Simulation summary

When Na (space group P63/mmc) is calculated with PBEsol, the near-Fermi-level density of states (DOS, window half-width ≈ 0.4 eV) is 0.458 states/eV per atom, the modulus of rigidity (Hill average) is 2.98 GPa, the Young's modulus (Voigt–Reuss–Hill average) is 8.00 GPa, the energy relative to bcc is -0.55 meV/atom, the ν_VRH is 0.344 and the longitudinal acoustic velocity (polycrystalline average) is 3.413 km s⁻¹. In experiments on Na (Im-3m), the shear modulus is 2.53 GPa and the Poisson's ratio is 0.34. In experiments on Na (bcc, Im-3m), the Young's modulus is 6.8 GPa. In experiments on Na (cubic, Im-3m), the longitudinal speed of sound is 3.181 km/s (0 K).
When NiFeS4 (space group P2_1/c) is calculated with PBE, the net magnetization is 0.00 μB per atom.
We ran r2SCAN on fresnoite (Ba2TiSi2O8) and found that its optical dielectric constant is 3.16, its lowest optical phonon frequency at Γ is 45 1/cm, its max. Gamma-point phonon frequency (incl. LO/TO splitting) is 1093 1/cm and its mean polar phonon frequency is 78 1/cm.
We ran r2SCAN+rVV10 on CsNi(SeH)Se (space group P2_1/m) and found that its atomic volume is 26.2 A^3/atom.
When Ni2CoSn (space group Cmcm) (double counting: fixed, kelvin: 600) is calculated with PBEsol+DMFT at 600 K with a fixed double counting, the percentage of magnetic-ion-derived states at the poorer edge of the DMFT gap Eg, reported as 0 if Eg is zero or set by a wide band is 0.0 %.
We ran PBEsol on silver gallium telluride (space group I-42d) and found that its elastic stiffness constant C33 is 61.98 GPa, its elastic stiffness constant C44 is 24.37 GPa, its ν_VRH is 0.336, its longitudinal acoustic velocity (polycrystalline average) is 3.489 km s⁻¹, its isotropic aggregate VS is 1.734 km s⁻¹ and its Debye temperature from elastic constants is 186.8 K. In the lab, AgGaTe2 (I-42d) shows a longitudinal speed of sound of 2.99 km/s and a Debye temperature of 212 K (chalcopyrite).
We ran r2SCAN+rVV10 on LaSbOSe2 (space group P4/nmm) and found that its mass per unit volume is 6.02 g cm⁻³, its E_hull (compound itself excluded from the hull) is -20 meV/atom, its cohesive energy of the solid is 4.92 eV/atom and its Fermi-level density of states is 0.01 per eV per atom.
When PrRh2Hg2Tl5 (space group Amm2) is calculated with a learned potential, at 300 K with vibrations, on a structure that the potential relaxed and DFT didn't, the finite-temperature volume V at room temperature (MLIP, vibrations included) is 22.26 A^3/atom.
When a 2D form of GeBiSbTe4 (space group R3m) (2 layers) is calculated with rVV10, the cleaving energy is 0.48 J m⁻².
When wurtzite lithium chloride is calculated with TASK, the calculated offset of the lowest direct gap above the band gap from the TASK meta-GGA is 0.00 eV.
We ran PBE on the (100) surface of VCoNiSi6 (space group I4mm) (7.2 Å film) and found that its average nearest-neighbor distance ⟨dNN⟩ is 2.344 Å, its separation of the film's two opposite outermost atomic planes is 5.880 Å and its smallest interatomic separation is 2.266 Å.
When thallium thiocyanate (space group Pbcm) is calculated with r2SCAN (remark: without LO-TO splitting), the highest optical phonon frequency at Γ is 2055 1/cm.